Calculated properties

## La2CoTiS5 (Cmc21)
PET-OMat, harmonic, at constant volume, on a structure that the potential relaxed and DFT didn't results
harmonic phonon heat capacity at 298 K calculated with a machine-learned potential: 206.1 J/(mol K)

## Sc2MgZrN (No. 123)
r²SCAN results
distance to the convex hull: 28 meV per atom
E_coh: 4.93 eV per atom
DOS at the Fermi level: 0.41 per eV per atom
Sommerfeld parameter γ from the bare DOS at E_F: 4.85 mJ/(mol K²)
crystallographic density D_x: 3.99 g cm⁻³

## Ag2ZnSiO4 (No. 7)
r2SCAN, harmonic, at constant volume results
harmonic heat capacity C_V at 298 K (r2SCAN): 152.8 J/(mol K)

## ScRh3Ga2 (No. 65)
r²SCAN results
distance to the convex hull: 30 meV per atom
E_coh: 5.25 eV per atom
DOS at the Fermi level: 0.31 per eV per atom
Sommerfeld parameter γ from the bare DOS at E_F: 4.38 mJ/(mol K²)
crystallographic density D_x: 9.49 g cm⁻³

## Ti2CO (No. 141), (110) slab, slab thickness = 7.5 Å
PBEsol+DMFT results
Sommerfeld coefficient γ: 5.172 mJ/(mol K²)

## clinopyroxene NaFeGe2O6
r2SCAN+U results
phonon contribution to the entropy (T = 50 K): 11 J/(mol K)
phonon contribution to the entropy (T = 100 K): 45 J/(mol K)
phonon contribution to the entropy (T = 200 K): 124 J/(mol K)
phonon contribution to the entropy (T = 298 K): 191 J/(mol K)
phonon contribution to the entropy (T = 600 K): 338 J/(mol K)
phonon contribution to the entropy (T = 1000 K): 458 J/(mol K)

## ZrNiGe (No. 62), ε_[010] = -1%, uniaxial
PBEsol+DMFT results
Sommerfeld coefficient γ: 1.611 mJ/(mol K²)

## RhTaO4 (No. 109)
r²SCAN results
heat capacity at 50 K and constant volume: 13.8 J/(mol K)
heat capacity at 100 K and constant volume: 41.4 J/(mol K)
heat capacity at 200 K and constant volume: 84.6 J/(mol K)
heat capacity at 298 K and constant volume: 109.8 J/(mol K)
heat capacity at 600 K and constant volume: 136.8 J/(mol K)
heat capacity at 1000 K and constant volume: 144.6 J/(mol K)

## SrAg4In4 (No. 87)
r²SCAN results
distance to the convex hull: 123 meV per atom
E_coh: 2.67 eV per atom
DOS at the Fermi level: 0.31 per eV per atom
Sommerfeld parameter γ from the bare DOS at E_F: 6.66 mJ/(mol K²)
crystallographic density D_x: 7.54 g cm⁻³

## CuScOS (No. 129)
r²SCAN results
heat capacity at 50 K and constant volume: 21.6 J/(mol K)
heat capacity at 100 K and constant volume: 46.4 J/(mol K)
heat capacity at 200 K and constant volume: 74.0 J/(mol K)
heat capacity at 298 K and constant volume: 85.2 J/(mol K)
heat capacity at 600 K and constant volume: 95.6 J/(mol K)
heat capacity at 1000 K and constant volume: 98.4 J/(mol K)

## K3Cu2RhF9 (No. 12)
r2SCAN+U results
distance to the convex hull: 50 meV per atom
DOS at the Fermi level: 0.06 per eV per atom
Sommerfeld parameter γ from the bare DOS at E_F: 2.2 mJ/(mol K²)
crystallographic density D_x: 4.20 g cm⁻³

## LaZr2Zn9 (No. 166)
r²SCAN results
distance to the convex hull: 4 meV per atom
E_coh: 2.74 eV per atom
DOS at the Fermi level: 0.42 per eV per atom
Sommerfeld parameter γ from the bare DOS at E_F: 12.0 mJ/(mol K²)
crystallographic density D_x: 7.36 g cm⁻³

## NbAg2 (No. 191)
PBEsol+DMFT results
Sommerfeld coefficient γ: 2.220 mJ/(mol K²)

## LaSe2 (No. 14)
r2SCAN+rVV10 results
phonon contribution to the entropy (T = 50 K): 15.0 J/(mol K)
phonon contribution to the entropy (T = 100 K): 45.9 J/(mol K)
phonon contribution to the entropy (T = 200 K): 90.6 J/(mol K)
phonon contribution to the entropy (T = 298 K): 118.8 J/(mol K)
phonon contribution to the entropy (T = 600 K): 170.4 J/(mol K)
phonon contribution to the entropy (T = 1000 K): 208.2 J/(mol K)

## RhCoPt2 (No. 166), (11-20) slab, slab thickness = 4.0 Å
PBEsol+DMFT results
Sommerfeld coefficient γ: 81.08 mJ/(mol K²)

## Ba6SrCa2 (No. 69)
r²SCAN results
distance to the convex hull: 23 meV per atom
E_coh: 2.01 eV per atom
DOS at the Fermi level: 0.79 per eV per atom
Sommerfeld parameter γ from the bare DOS at E_F: 16.74 mJ/(mol K²)
crystallographic density D_x: 3.01 g cm⁻³

## Mg6FeO8 (No. 225)
r2SCAN+U results
phonon contribution to the entropy (T = 50 K): 3 J/(mol K)
phonon contribution to the entropy (T = 100 K): 22 J/(mol K)
phonon contribution to the entropy (T = 200 K): 108 J/(mol K)
phonon contribution to the entropy (T = 298 K): 202 J/(mol K)
phonon contribution to the entropy (T = 600 K): 422 J/(mol K)
phonon contribution to the entropy (T = 1000 K): 602 J/(mol K)

## NiTe2 (Cmcm)
PBEsol+DMFT results
Sommerfeld coefficient γ: 5.544 mJ/(mol K²)
measured: NiTe2 (P-3m1): Sommerfeld coefficient 5.7 mJ/(mol K²) (at low temperatures, from the heat capacity, on a single crystal)

## HgZn2O3 (No. 43)
r²SCAN results
phonon contribution to the entropy (T = 50 K): 27.6 J/(mol K)
phonon contribution to the entropy (T = 100 K): 62.4 J/(mol K)
phonon contribution to the entropy (T = 200 K): 121.2 J/(mol K)
phonon contribution to the entropy (T = 298 K): 166.8 J/(mol K)
phonon contribution to the entropy (T = 600 K): 261.6 J/(mol K)
phonon contribution to the entropy (T = 1000 K): 336.0 J/(mol K)

## KAlBr4 (Pnna)
r2SCAN+rVV10 results
phonon contribution to the entropy (T = 50 K): 60.0 J/(mol K)
phonon contribution to the entropy (T = 100 K): 126.0 J/(mol K)
phonon contribution to the entropy (T = 200 K): 210.6 J/(mol K)
phonon contribution to the entropy (T = 298 K): 265.2 J/(mol K)
phonon contribution to the entropy (T = 600 K): 366.6 J/(mol K)
phonon contribution to the entropy (T = 1000 K): 442.2 J/(mol K)

## KMnBr3 (No. 62)
r2SCAN+U+rVV10 results
phonon contribution to the entropy (T = 50 K): 36.0 J/(mol K)
phonon contribution to the entropy (T = 100 K): 93.5 J/(mol K)
phonon contribution to the entropy (T = 200 K): 170.0 J/(mol K)
phonon contribution to the entropy (T = 298 K): 218.0 J/(mol K)
phonon contribution to the entropy (T = 600 K): 304.0 J/(mol K)
phonon contribution to the entropy (T = 1000 K): 367.5 J/(mol K)

## Co3Pt2PdNi2 (Pmmm), +1.2% uniaxial strain along [001]
PBEsol+DMFT results
Sommerfeld coefficient γ: 213.52 mJ/(mol K²)

## ScHf2Co (No. 63)
r²SCAN results
distance to the convex hull: 124 meV per atom
E_coh: 5.45 eV per atom
DOS at the Fermi level: 0.98 per eV per atom
Sommerfeld parameter γ from the bare DOS at E_F: 9.28 mJ/(mol K²)
crystallographic density D_x: 9.77 g cm⁻³
heat of formation with spin-orbit effects included: -0.093 eV per atom

## BaMg5Ge2 (No. 71)
r2SCAN, harmonic, at constant volume results
harmonic heat capacity C_V at 298 K (r2SCAN): 188.0 J/(mol K)